Calculated properties

[r²SCAN] O6RuTe2 [P2_1/c], absolute temperature 600 K: cutoff frequency for 50% of the phonon heat transport = 38 cm-1, cutoff frequency for 90% of the phonon heat transport = 125 cm-1
[r2SCAN+rVV10] hexagonal WS2(0001) on cubic InSb(111)A: W_sep = 0.330 J/m2, minimum interfacial distance = 3.33 angstrom
[r²SCAN] NbV6W [Amm2]: electron occupation of the 4d subshell per niobium atom = 4.5, occupied Nb 4d band centre relative to EF = -1.92 eV, electron occupation of the 3d subshell per vanadium atom = 3.9, occupied V 3d band centre relative to EF = -1.42 eV, electron occupation of the 5d subshell per tungsten atom = 5.1, occupied W 5d band centre relative to EF = -2.11 eV
[r2SCAN+U] MgNiO2 [P4/mmm]: F_vib(50 K) = 68 meV atom⁻¹, F_vib(100 K) = 67 meV atom⁻¹, F_vib(200 K) = 62 meV atom⁻¹, F_vib(298 K) = 49 meV atom⁻¹, F_vib(600 K) = -26 meV atom⁻¹, F_vib(1000 K) = -182 meV atom⁻¹
[r2SCAN+rVV10] Cs2SeTe2V [C2/m]: avg. Bader charge (Cs) = 0.79 e, avg. Bader charge (V) = 1.25 e, avg. Bader charge (Te) = -0.93 e, avg. Bader charge (Se) = -0.96 e
[r²SCAN] N8Na4TiU3 [C2]: CBM effective mass = 12.00 mₑ
[r²SCAN] Nb6Rh2Ti [C2/m]: Ti 3d partial density of states at the Fermi level per eV per Ti atom = 0.74, Nb 4d partial density of states at the Fermi level per eV per Nb atom = 0.54, Rh 4d partial density of states at the Fermi level per eV per Rh atom = 0.36
[HSE06+BSE] BrO6PtRb [P312]: E_opt (first bright exciton) = 2.129 eV
[r²SCAN] In3La2Si2 [C2/m]: single-crystal elastic constant C11 = 123 GPa, single-crystal elastic constant C12 = 41.5 GPa, single-crystal elastic constant C13 = 30.5 GPa, single-crystal elastic constant C22 = 110 GPa, single-crystal elastic constant C23 = 43.2 GPa, single-crystal elastic constant C33 = 105 GPa
[r2SCAN+rVV10] C12H11N5O [P2_1]: bulk modulus B0 = 15 GPa
[r2SCAN with spin–orbit coupling] Cu2O2S2Sr2Zn [I4/mmm]: Seebeck coefficient S of the undoped material at 900 K = -358 μV K⁻¹
[r²SCAN] AuCaSb [P6_3mc], (10-12) face, top layer a half layer of Au, then Sb: work function φ = 3.80 eV
[r²SCAN] InMo2Ti3 [P4/mmm]: Drude plasma energy ħΩ_p = 4.63 eV, rms Fermi velocity ⟨v_F²⟩^(1/2) = 4.13 ×10⁵ m/s, ρ0 × λ = 10.0 ×10⁻¹⁶ Ω m², minimum plasma frequency = 1.98 eV, maximum plasma energy ħω_p = 5.49 eV, ρλ product along the best axis = 7.15 ×10⁻¹⁶ Ω m²
[r²SCAN] GeMg2N4Si [Pmn2_1]: single-crystal elastic constant C11 = 369 GPa, single-crystal elastic constant C12 = 89.8 GPa, single-crystal elastic constant C13 = 71.9 GPa, single-crystal elastic constant C22 = 327 GPa, single-crystal elastic constant C23 = 113 GPa, single-crystal elastic constant C33 = 322 GPa
[LDA] NbS (niobium(II) sulfide) [P-6m2]: volume per atom = 14.8 Å3/atom [experiment: volume 15.55 Å³/atom (diffraction)]
[r2SCAN+rVV10 shifted to the HSE06 gap] AgB2Br8Cs [P-3]: refractive index perpendicular to the c axis at 589 nm = 1.93, refractive index along the c axis at 589 nm = 1.92
[r²SCAN] Al2BaGaPt [I4mm]: R at λ = 450 nm = 53 %, R at λ = 550 nm = 59 %, R at λ = 633 nm = 62 %, R at λ = 650 nm = 63 %
[r2SCAN+rVV10] Br8K3Ta [P6_3mc]: principal component of the electric field gradient at the potassium site = -2.03 ×10²¹ V/m², EFG asymmetry parameter η at the K site = 0.09, absolute value of eQV_zz/h at the potassium nucleus = 2.96 MHz, highest NQR transition frequency for K = 1.48 MHz, principal component of the electric field gradient at the tantalum site = -0.82 ×10²¹ V/m², EFG asymmetry parameter η at the Ta site = 0.00
[r²SCAN] Al2Ga4Zn [P2_1/m]: Drude plasma energy ħΩ_p = 6.75 eV, rms Fermi velocity ⟨v_F²⟩^(1/2) = 9.48 ×10⁵ m/s, ρ0 × λ = 11.1 ×10⁻¹⁶ Ω m², minimum plasma frequency = 5.36 eV, maximum plasma energy ħω_p = 7.88 eV, ρλ product along the best axis = 8.55 ×10⁻¹⁶ Ω m²
[r2SCAN+rVV10] Pb2CuBr5 [C2/c]: mean Pb Bader volume = 26.3 Å³, mean Cu Bader volume = 16.0 Å³, mean Br Bader volume = 39.7 Å³
[r²SCAN] K2PbZn [Cmcm]: r²SCAN energy gap without spin-orbit interaction = 0.37 eV
[HSE06] C4GePb2Si3 [R3m], at 6 GPa: calculated band-gap energy = 0.00 eV
[r²SCAN] BaIrO4 [P-1]: volumetric mass density = 6.62 g/cc, energy above the lowest-energy combination of other phases = 71 meV atom⁻¹, energy of cohesion = 5.00 eV per atom
[r2SCAN+U] Ca2MoO6Zr [P2_1/c]: single-crystal elastic constant C46 = -0.1 GPa
[HSE06 with spin–orbit coupling] Ba4OPSb [I4mm], positive charge carriers (holes): maximum PF/τ at 300 K = 3.0 ×10¹⁰ W/(m K² s), maximum PF/τ at 600 K = 9.4 ×10¹⁰ W/(m K² s), maximum PF/τ at 900 K = 18 ×10¹⁰ W/(m K² s)
[HSE06 with spin–orbit coupling] AgBiS2 (silver bismuth sulphide) [R-3m], positive charge carriers (holes): Seebeck coefficient at 600 K and a carrier concentration of 1e+18 cm⁻³ = 659 μV K⁻¹, Seebeck coefficient at 600 K and a carrier concentration of 1e+19 cm⁻³ = 485 μV K⁻¹, Seebeck coefficient at 600 K and a carrier concentration of 1e+20 cm⁻³ = 292 μV K⁻¹, Seebeck coefficient at 600 K and a carrier concentration of 1e+21 cm⁻³ = 125 μV K⁻¹
[r²SCAN] Cu2ScZn9 [P6/mmm]: Re(ε) at 633 nm = -12, absorptive part ε2 of the complex permittivity for 633 nm light = 31
[r2SCAN+rVV10] rhombohedral Al6Ge5(10-11) on chalcopyrite AgInTe2(110): minimum interfacial distance = 2.56 angstrom
[r2SCAN+rVV10] InRb3Se3 [C2/m]: normalized first moment of the occupied Se 4p projected density of states about the VBM = -0.87 eV
[r²SCAN] B4Ir3Rh3Sc2 [P2/m]: bulk modulus B0 = 252 GPa
[HSE06] PuMg2Sb2 [P-3m1]: calculated band-gap energy = 0.00 eV
[r2SCAN+rVV10] C12H10B2N2O2 [P2_1/c]: calculated Eg^dir = 3.36 eV